First-principles data

Q: What does r²SCAN+rVV10 give for RuPdAs2S2 (P21)?
A: The calculated smallest direct gap is 0.83 eV.

Task: estimate the DFT-HSE06 result for Ag2BaSiS4 (I-42m).
Answer: calculated smallest direct gap 2.62 eV, calculated density 4.54 g/cc and formation energy ΔEcp relative to the most competing phases -36 meV atom⁻¹
Measurements on it find a smallest direct gap of 2.7 eV (powder, diffuse reflectance).

Task: estimate the PBE0 result for SrSiF6 (R-3m).
Answer: calculated smallest direct gap 10.71 eV, calculated density 4.00 g/cc and formation energy ΔEcp relative to the most competing phases 9 meV atom⁻¹

Task: estimate the r²SCAN+U result for FeNa4O5 (P-1).
Answer: calculated smallest direct gap 1.06 eV

Q: What does DFT-HSE06 give for Cd3Se2Br2 (Pmc21)?
A: The calculated smallest direct gap is 2.17 eV.

Task: estimate the r²SCAN+rVV10 result for Cu2BaTe2 (I4/mmm).
Answer: calculated smallest direct gap 0.35 eV

Q: What does DFT-HSE06 give for Zn2Li5P3 (P3m1)?
A: The calculated smallest direct gap is 2.16 eV.

Q: What does DFT-HSE06 give for Ta2BaK2O7 (I4/mmm)?
A: The calculated smallest direct gap is 3.93 eV.

Task: estimate the DFT-HSE06 result for InSrTl3Te3 (Fmm2).
Answer: calculated smallest direct gap 0.81 eV

Task: estimate the DFT-r2SCAN result for Co8S9Cl60 (C2).
Answer: calculated smallest direct gap 1.55 eV

Task: estimate the r²SCAN+rVV10 result for MgOHBr (Pnma).
Answer: calculated smallest direct gap 4.42 eV

Task: estimate the DFT-HSE06 result for BaHg2ZnSe4 (I222).
Answer: calculated smallest direct gap 1.76 eV

Task: estimate the DFT-HSE06 result for marcasite-type RuP2.
Answer: calculated smallest direct gap 1.79 eV

Q: What does DFT-HSE06 give for AlBi2Se2BrCl4 (P-1)?
A: The calculated smallest direct gap is 2.33 eV.

Q: What does DFT-HSE06 give for K3SbSe4 (I-43m)?
A: The calculated smallest direct gap is 2.38 eV.

Q: What does DFT-r2SCAN give for Rb2GeH6 (Fm-3m)?
A: The calculated smallest direct gap is 2.00 eV.